[the Hubbard-I limit (on PBEsol, with multiplets scaled as the lanthanides' are)] NpCu2As2 in P-3m1: valence state of the f-block ion (Hubbard-I limit) = 3, energy cost of promoting an electron from the occupied bands into the f states within Hubbard-I = 3.6 eV
[the Hubbard-I limit (on PBEsol, with multiplets scaled to measurement)] LiPrPtSn in #216: valence state of the f-block ion (Hubbard-I limit) = 3, energy cost of promoting an electron from the occupied bands into the f states within Hubbard-I = 3.1 eV
[the Hubbard-I limit (on PBEsol, with multiplets scaled to measurement)] YbNi₄Au in #216: valence state of the f-block ion (Hubbard-I limit) = 3, energy cost of promoting an electron from the occupied bands into the f states within Hubbard-I = 1.4 eV